{"compound": "ordered Cs0.5Rb0.5InO", "space_group": "Cm", "method": "GGA-PBEsol", "aggregate shear-wave velocity VS [km s⁻¹]": 1.635, "Debye temperature ΘD from the average sound velocity [K]": 183.3}
{"compound": "KLiSe", "space_group": "P4/nmm", "system": "at 3 GPa", "method": "PBE0@PBE", "calculated minimum direct band gap [eV]": 4.796}
{"compound": "Cs2Cu3FeF12", "space_group": "P1", "method": "r2SCAN+U", "energy above the convex hull [meV/atom]": 0.0, "density [g/cm^3]": 4.48}
{"compound": "Np(BH4)4", "space_group": "P42/nmc", "method": "r2SCAN+rVV10", "average QTAIM atomic volume of Np [Å³]": 17.8, "average QTAIM atomic volume of B [Å³]": 4.1, "average QTAIM atomic volume of H [Å³]": 10.7}
{"compound": "MgAgAuAl", "space_group": "F-43m", "method": "r²SCAN", "DOS at EF with SOC [per eV per atom]": 0.22}
{"compound": "monoclinic Gd2SiO5", "system": "at 300 K", "method": "r²SCAN", "lattice thermal conductivity (kL) [W m⁻¹ K⁻¹]": 1.8, "lattice thermal conductivity without isotope scattering [W m⁻¹ K⁻¹]": 1.8, "lattice thermal conductivity κL for 100 nm grains [W m⁻¹ K⁻¹]": 1.6, "lattice thermal diffusivity [mm²/s]": 0.76, "CV [MJ/(m³ K)]": 2.36, "heat-capacity-weighted phonon–phonon linewidth in per cent of frequency": 3.6, "experiment": "thermal conductivity = 3 W/(m K) (monoclinic P, single crystal)"}
{"compound": "Hf2MoPd", "space_group": "Fm-3m", "system": "(110) surface, 6.9 Å film", "method": "r2SCAN+D3(BJ)+SOC", "vacuum work function [eV]": 4.31}
{"compound": "I4/mmm Ba4Sb2O(001) on P63/mmc WS2(0001)", "method": "r2SCAN+rVV10 with HSE06 band edges", "valence band step from WS2 to Ba4Sb2O [eV]": 0.86, "conduction band step from WS2 to Ba4Sb2O [eV]": 0.31}
{"compound": "Cs3SbBr6", "space_group": "P42/m", "method": "r2SCAN with spin–orbit coupling", "spin-orbit-induced spin splitting in the valence band [meV]": 0.00, "VB spin-splitting coefficient α [eV Å]": 0.00, "spin-splitting energy ΔE (CB) [meV]": 0.00, "spin-splitting coefficient α for conduction electrons [eV Å]": 0.00}
{"compound": "Li3CoFeO5", "space_group": "C2/m", "method": "r2SCAN+U", "VB1–VB2 splitting in the spin channel of the VBM [eV]": 0.05}
{"compound": "NbMnRu2", "space_group": "Fm-3m", "method": "r²SCAN", "single-crystal elastic constant C11 [GPa]": 330, "single-crystal elastic constant C12 [GPa]": 172, "single-crystal elastic constant C44 [GPa]": 112}
{"compound": "wurtzite-derived Mg2PN3", "system": "Cd-for-P substitution (Cd_P), 25% Cd", "method": "r²SCAN", "cell spin magnetic moment [μ_B]": 3, "maximum spin magnetic moment on a single atom [μ_B]": 0.712}
{"compound": "LiGaSiSe4", "space_group": "Pc", "method": "HSEsol", "volume [A^3/atom]": 23.9}
{"compound": "WRe2N", "space_group": "P-6m2", "method": "r²SCAN", "shear modulus [GPa]": 206, "modulus of elasticity in tension [GPa]": 526}
{"compound": "Ag2UF6", "space_group": "P-62m", "method": "GGA-PBEsol", "lowest ω_opt(Γ) (< 0 if imaginary) [cm^-1]": 20.96}
{"compound": "SrAu4S3", "space_group": "Pnma", "method": "r²SCAN", "calculated min. direct gap [eV]": 1.05}
{"compound": "Th3SeS2", "space_group": "I4/mmm", "method": "r²SCAN", "incompressibility [GPa]": 117}
{"compound": "Zr(HPO3)2", "space_group": "P-3", "system": "electrons in the conduction band", "method": "r2SCAN with spin–orbit coupling", "peak τ-scaled power factor σS²/τ at 300 K [×10¹⁰ W/(m K² s)]": 5.7, "peak τ-scaled power factor σS²/τ at 600 K [×10¹⁰ W/(m K² s)]": 19, "peak τ-scaled power factor σS²/τ at 900 K [×10¹⁰ W/(m K² s)]": 32}
{"compound": "Cu3Ge", "space_group": "P63/mmc", "method": "r²SCAN", "degree of current spin polarization (negative when minority-spin dominated) [%]": 0.00, "minimum plasma energy ħω_p over all directions [eV]": 6.58, "maximum plasma frequency over all directions [eV]": 7.21, "ρλ product [10⁻¹⁶ Ω m²]": 10.1, "resistivity–mean free path product along the most favorable axis [10⁻¹⁶ Ω m²]": 9.1, "resistivity scaling figure of merit ρ0 × λ (worst axis) [10⁻¹⁶ Ω m²]": 10.8}
{"compound": "r-BN", "space_group": "R3m", "system": "+1% uniaxial strain along [11-20]", "method": "sX-LDA", "calculated energy gap [eV]": 4.96, "experiment": "unstrained BN (3-layer polytype, R3m): optical gap = 5.95 eV (8 K, micro-photoluminescence)"}
{"compound": "PbS5", "space_group": "P21/m", "method": "optB86b-vdW", "net magnetic moment μ [μB per atom]": 0.00}
{"compound": "Mg3Ag5Sn", "space_group": "P63/mcm", "method": "r²SCAN", "interband part of Im ε(ω) at a photon energy of 0.5 eV": 83, "interband part of Im ε(ω) at a photon energy of 0.75 eV": 66, "interband part of Im ε(ω) at a photon energy of 1 eV": 47, "interband part of Im ε(ω) at a photon energy of 1.25 eV": 43, "interband part of Im ε(ω) at a photon energy of 1.5 eV": 36, "interband part of Im ε(ω) at a photon energy of 2 eV": 18}
{"compound": "V6PtIn", "space_group": "Pm-3", "system": "Au-for-Pt substitution (Au_Pt), 1 in 4", "method": "PET-OMAD-S (machine-learned potential)", "substitutional energy [eV]": 1.39}
{"compound": "SrScSi4N7", "space_group": "P63mc", "method": "r²SCAN", "Kurtz–Perry effective second-harmonic generation coefficient dKP [pm/V]": 2.43, "largest second-harmonic generation d coefficient for all-parallel polarisations [pm/V]": 4.18, "nonlinear optical Miller delta δM [pm/V]": 0.041}
{"compound": "Ba8AuAg3", "space_group": "R-3m", "system": "neutral Ba vacancy defect (Vac_Ba) (next to 2 Ag and 1 Au), 24-atom cell, from the pure elements", "method": "SevenNet-l3i5 (machine-learned potential)", "E_f [eV]": 1.13}
{"compound": "ordered Cd0.5Hg0.5C2N2SeS", "space_group": "C2", "method": "GGA-PBEsol", "CBM effective mass [m₀]": 1.38}
{"compound": "Hf6WBi2", "space_group": "P-62m", "method": "r²SCAN", "bare Drude plasma energy [eV]": 2.28, "smallest principal value of unscreened ħω_p [eV]": 1.85, "energy of the lowest plasmon mode [eV]": 17.73, "opaque-surface solar absorptance α_sol [%]": 45, "daylight transmittance of a 10 nm film [%]": 22, "bandwidth of hyperbolic dispersion [eV]": 0.00}
{"compound": "TlEuW2O8", "space_group": "C2/c", "method": "r²SCAN", "mh* along b [m₀]": 2.0, "hole effective mass at 4 degrees from the crystallographic a direction [m₀]": 2.1, "effective mass of holes at 4° to the ab-plane normal [m₀]": 2.6}
{"compound": "Ba2Mn3Sb2O2(1 0 3) surface", "space_group": "I4/mmm", "system": "outermost layer BaMn, subsurface Sb2O and, on the other side, outermost layer MnO, subsurface BaMn", "method": "r²SCAN", "average surface energy of the two slab faces [J m-2]": 0.70, "isotropic part of the mean tensile surface stress [N/m]": 0.3}
{"compound": "infinite-layer SrCuO2", "space_group": "P4/mmm", "method": "MS-PBEl", "volume [A^3/atom]": 13.6}
{"compound": "Fm-3m Ag(111) on Fm-3m CaF2(111)", "method": "r2SCAN+rVV10", "d_min (film–substrate) [angstrom]": 2.69, "interface dipole barrier [eV]": 0.680}
{"compound": "Mn4RhS8", "space_group": "C2/m", "method": "r²SCAN", "incompressibility [GPa]": 59}